Calculated properties

olivine-type Cd2GeO4 (Pnma), on the r2SCAN structure by an optimally tuned hybrid with spin-orbit coupling => calculated band gap 3.61 eV; vs experimental value: band gap = 3.15 eV (powder, photoelectrolysis spectra)